Computed values

| Formula | Symmetry | Case | Method | Result | expt. |
|---|---|---|---|---|---|
| orthorhombic (BrOF2)(AsF6) | Pna2_1 | - | HSE06 | calculated Eg 5.89 eV | - |
| Nb4CrB6 | Cmmm | - | PBEsol | magnetization M 0.12 μ_B/atom | - |
| gamma'-Bi2MoO6 | - | - | PBE0 | volume 15.4 Å3/atom | Bi2MoO6 (Pca21): volume 13.62 Å³/atom (diffraction) |
| trigonal La3Ga5SnO14 | P3 | - | r2SCAN | bulk modulus 137 GPa | - |
| orthorhombic Rb2PbO3 | Cmc2_1 | for T = 300 K | r2SCAN | wavenumber below which modes carry 50% of the heat in a polycrystal with 100 nm grains 46 1/cm; wavenumber below which modes carry 90% of the heat in a polycrystal with 100 nm grains 382 1/cm | - |
| rhombohedral Li6SnGeSb6Te14 | R3 | temperature: 600, bands: hse06, carriers: electrons, doping: 19 | AMSET without the carriers' screening of phonons (r2SCAN's bands fitted to HSE06's, with spin-orbit coupling) | AMSET-calculated electron mobility μe at 600 K 31 cm²/Vs; AMSET electron mobility along the second-best axis at 600 K 24 cm²/Vs; fraction of electron scattering due to polar phonons in the pure crystal at 600 K 88 %; electron POP scattering rate at 600 K (undoped crystal) 131.7 per ps; electron mobility at n = 10¹⁹ cm⁻³ and 600 K (AMSET) 30 cm²/Vs; electrical conductivity σ calculated with AMSET for 10¹⁹ cm⁻³ electron doping at 600 K 49 S/cm | - |
| rhombohedral As2S3 | R-3m | - | vdW-DF-cx | energy barrier for interlayer sliding 2.19 meV/Å²; energy barrier for interlayer sliding at the more resistant gap if two exist 2.19 meV/Å² | - |
| wurtzite GaN | - | substitutional silicon on the gallium site adjacent to substitutional calcium on the gallium site (SiGa–CaGa) | r2SCAN | association energy for Ca_Ga^0 + Si_Ga^+1 -> (Ca_Ga–Si_Ga)^+1 (positive if bound) 0.37 eV; association energy for Ca_Ga^-1 + Si_Ga^+1 -> (Ca_Ga–Si_Ga)^0 (positive if bound) 0.65 eV | - |